{"formula": "Bi2FeO(SeO3)2Cl3", "sg": "P21/m", "xc": "r2SCAN+U+rVV10", "sizes of spin moments (with spin-orbit coupling, Fe) [μB]": 3.97}
{"formula": "CaGe(BO3)2", "sg": "R-3", "xc": "r2SCAN", "strongest infrared line [cm-1]": 1246, "strongest infrared line's intensity [km/mol]": 5186, "total infrared intensity [km/mol]": 8461, "highest polar longitudinal frequency [cm-1]": 1413}
{"formula": "Co3Se8", "sg": "R-3", "xc": "r2SCAN", "calculated whole band gap of the insulating spin [eV]": 0.86}
{"formula": "rocksalt magnesium sulphide", "sg": "Fm-3m", "case": "temperature: 300", "xc": "Boltzmann equation in r2SCAN", "mean lattice thermal conductivity in r2SCAN at 300 K [W/(m K)]": 17.0, "lattice thermal conductivity in its worst direction at 300 K by the Boltzmann equation in r2SCAN [W/(m K)]": 17.01, "ratio of the best direction's lattice thermal conductivity to the worst's at 300 K by the Boltzmann equation in r2SCAN": 1.00, "mean width of the phonons, as a share of their frequency, at 300 K by the Boltzmann equation in r2SCAN [%]": 1.33, "share of the lattice thermal conductivity that is tunnelling between modes at 300 K by the Boltzmann equation in r2SCAN [%]": 1.19}
{"formula": "La2RhGe2", "sg": "C2/m", "xc": "r2SCAN", "remark": "metallic, and in good metals electrons carry most of the heat", "bulk over shear modulus": 2.90, "longitudinal sound speed [km/s]": 3.95, "transverse sound speed [km/s]": 1.92, "mean sound speed [km/s]": 2.16, "Debye temperature [K]": 222, "minimum lattice thermal conductivity [W/(m K)]": 0.52}
{"formula": "UAuSb2", "sg": "P4/nmm", "measured": "saturation moment per atom 0.2 μB (1.9 K, spontaneous magnetization)", "xc": "r2SCAN+SOC", "magnetic moment [μB per atom]": 0.0}
{"formula": "CaPt2Ga2", "sg": "P4/nmm", "xc": "r2SCAN+rVV10", "formation energy [eV per atom]": -0.9}
{"formula": "Li6PO5Br", "sg": "F-43m", "xc": "BLYP", "mean electronic relative permittivity": 2.782, "long-wavelength refractive index (mean over directions)": 1.668, "birefringence (extraordinary less ordinary index)": 0.000}
{"formula": "GaTeCl", "sg": "Pnnm", "case": "Te_Cl defect", "xc": "r2SCAN+rVV10 with HSE06 band edges", "unpaired electrons (charge +2)": 1, "unpaired electrons (charge +1)": 0.00, "unpaired electrons (charge 0)": 1, "unpaired electrons (charge -1)": 0.00}
{"formula": "C5H14AsNO4", "sg": "P2_1", "xc": "r2SCAN+rVV10", "electron effective mass [electron masses]": 1.20}
{"formula": "Cu6InSn", "sg": "P4/mmm", "case": "1/1 superlattice", "xc": "PBEsol", "formation energy [eV per atom]": 0.0}
{"formula": "TaTi2SiC4", "sg": "P3m1", "case": "N_C defect (next to 3 Si and 1 Ta), on 1 of 16 sublattice sites", "xc": "r2SCAN", "density of states within about 0.4 eV of the Fermi level [states/eV per atom]": 0.218}
{"formula": "In2AsP", "sg": "P-4m2", "xc": "Boltzmann equation in r2SCAN+rVV10", "share of the lattice thermal conductivity that is tunnelling between modes at 300 K by the Boltzmann equation in r2SCAN [%]": 0.00, "ratio of the best direction's lattice thermal conductivity to the worst's at 300 K by the Boltzmann equation in r2SCAN": 1.07, "lattice thermal conductivity in its worst direction at 300 K by the Boltzmann equation in r2SCAN [W/(m K)]": 36.00, "mean width of the phonons, as a share of their frequency, at 300 K by the Boltzmann equation in r2SCAN [%]": 0.80, "mean lattice thermal conductivity in r2SCAN with dispersion forces at 300 K [W/(m K)]": 37.78}
{"formula": "Pt2V8O15", "sg": "C2/c", "xc": "r2SCAN+U", "volume [Å³ per atom]": 11}
{"formula": "amorphous AsTe3Se6", "xc": "r2SCAN+rVV10", "remark": "a learned potential made the glass", "harmonic heat capacity (500 K) [J/(g K)]": 0.264, "harmonic heat capacity (600 K) [J/(g K)]": 0.265}
{"formula": "Ta3Nb2Fe", "sg": "Cmmm", "case": "ferromagnetic (010) planes stacked antiferromagnetically", "xc": "r2SCAN", "density [g/cm³]": 12.85, "mean distance to the nearest neighbour [Å]": 2.757}
{"formula": "C6H3F3", "sg": "C2/c", "xc": "r2SCAN+rVV10", "electron mass (along b) [m_e]": 4.7, "electron mass (at 6° from a) [m_e]": 5.0, "electron mass (at 6° from the normal to the ab plane) [m_e]": 9.4}
{"formula": "SrLa2Al2TiO9", "sg": "I4/mmm", "xc": "HSE06", "calculated band gap [eV]": 4.5}
{"formula": "La4SiO8", "sg": "Pnma", "case": "at 600 K", "xc": "r2SCAN", "frequency below which heat is carried (50%) [cm-1]": 61, "frequency below which heat is carried (90%) [cm-1]": 296}
{"formula": "Zr2Ta4C5Si", "sg": "Pm", "case": "Nb_Ta defect (6-fold site), on 1 of 8 sublattice sites", "xc": "r2SCAN+SOC", "remark": "doubtful: it includes the strain energy of another functional's geometry", "substitution energy [eV]": 0.1}
{"formula": "kesterite-type CZTSe", "case": "Ge_Sn defect, on 1 of 4 sublattice sites", "measured": "undoped Cu2ZnSnSe4 (kesterite, I-4): band gap 1.05 eV (direct, at zone centre, diffuse reflectance and transmission)", "xc": "HSE06", "remark": "doubtful", "calculated widest gap near the Fermi level [eV]": 0.853}
{"formula": "CaSc2S4", "sg": "Cmcm", "xc": "r2SCAN shifted to the HSE06 gap", "refractive index at long wavelengths": 2.55, "electronic permittivity": 6.50, "refractive index at 589 nm": 2.77, "birefringence at long wavelengths": 0.028, "birefringence at 589 nm": 0.055, "onset of direct absorption at 1 per μm [eV]": 2.47}
{"formula": "Nb2Cr3Co", "sg": "R-3m", "xc": "HSE06", "remark": "doubtful: the cells may be in different spin or electronic states, so their differences needn't come from the stated change", "density of states within about 0.4 eV of the Fermi level [states/eV per atom]": 0.792}
{"formula": "NaPm(SO4)2", "sg": "P2_1/m", "xc": "r2SCAN", "remark": "4f levels left out", "energy above hull [meV/atom]": 8, "density [g/cm³]": 3.78}